r²SCAN shifted to the HSE06 gap predicts that SrAlCmO4 (I4mm) has a RI (long-wavelength limit) of 1.98, an electronic contribution to the dielectric constant of 3.91, a n at 589 nm of 2.01, a long-wavelength birefringence of 0.015, a birefringence value (Δn) at λ = 589 nm of 0.014 and an Abbe's number of 45.
r2SCAN gives Ir3MnTi4 (I4/mmm, no. 139) (remark: metallic, and in good metals electrons carry most of the heat) a bulk-to-shear modulus ratio of 3.15, a longitudinal elastic wave velocity (v_l) of 5.16 km/s, a transverse speed of sound of 2.44 km/s, an average sound speed v_avg of 2.74 km/s, a Debye temperature T_D of 335 K and a lower limit of lattice thermal conductivity of 0.94 W m⁻¹ K⁻¹.
r²SCAN+rVV10 gives the Ni4CaGe6(001) surface (I-42m, no. 121) (4.4 Å film) a specific surface energy of 1.26 J/m^2.
r2SCAN gives Ga3MgLa4 (P4/mmm, no. 123) an avg. Bader vol. (La) of 26.3 Å³, an avg. Bader vol. (Mg) of 23.1 Å³ and an avg. Bader vol. (Ga) of 31.2 Å³.
r2SCAN predicts that Pt2Ru2Ni (I4/mmm, no. 139) has an intraband plasma frequency of 6.47 eV, a Fermi-surface rms average of v_F of 4.62 ×10⁵ m/s, a bulk resistivity × electron mean free path of 5.89 ×10⁻¹⁶ Ω m², a lowest Drude plasma frequency of 4.77 eV, a highest plasma frequency ω_p in any direction of 7.17 eV and a resistivity scaling figure of merit ρλ for the best axis of 4.79 ×10⁻¹⁶ Ω m².
HSE06 with spin–orbit coupling gives MoYB4 (Pbam, no. 55) an intrinsic Seebeck coefficient at 600 K with DOS scattering of 64 μV K⁻¹ and an intrinsic Seebeck coefficient at 900 K with DOS scattering of 82 μV K⁻¹.
HSE06 gives CuCsO (I4/mmm, no. 139) an atomic volume of 25.0 Å^3/atom. When CuCsO (Ama2) is measured, the volume is 25.60 Å³/atom (diffraction).
vdW-DF2 gives CrSb3Se6S2 (C2/m) a magnetic moment per atom of 0.16 μB per atom.
r²SCAN+U gives UGdLiF8 (I-4, no. 82) a n(U 5f) per atom summed over filled states of 2.5, a mean energy of the filled uranium 5f states measured from the valence band edge of -1.05 eV, a n(F 2p) per atom summed over filled states of 5.5 and a mean energy of the filled fluorine 2p states measured from the valence band edge of -4.52 eV.
rev-vdW-DF2 gives CdBrI (P63mc, no. 186) (at 4 GPa) a density of 6.171 g/cm³, an average nearest-neighbor distance of 2.831 Å and an average Cd-site bond length (6 nearest neighbors) of 2.852 Å.
PET-MAD-S 1.6 (machine-learned potential) predicts that SnCuAg (I4/mmm, no. 139) has an atomic volume of 18.4 Å^3/atom.
r2SCAN gives Y3GaAl2 (P-3m1) a n(Y 4d) per atom summed over filled states of 2.2, an occupied Y 4d band center relative to the Fermi level of -2.20 eV, a n(Ga 4s) per atom summed over filled states of 1.2, an occupied Ga 4s band center relative to the Fermi level of -6.58 eV, a n(Ga 4p) per atom summed over filled states of 2.2 and an occupied Ga 4p band center relative to the Fermi level of -2.24 eV.
HSE06 gives CsCl-type rhodium aluminide (+2% uniaxial strain along [110]) a calculated energy gap of 0.00 eV.
r2SCAN predicts that Sn6CuSc2 (Cmmm, no. 65) has an avg. Bader vol. (Sc) of 13.2 Å³, an avg. Bader vol. (Cu) of 15.1 Å³ and an avg. Bader vol. (Sn) of 27.5 Å³.
r2SCAN predicts that Al8CoHf2 (P4/mmm, no. 123) has an interband ε_2 at 3 eV of 18 and an interband ε_2 at 5 eV of 12.
B3LYP predicts that Ni2TaAl (Fm-3m) has a unit-cell parameter a of 5.992 Å. In the lab, it shows a = 5.96 Å.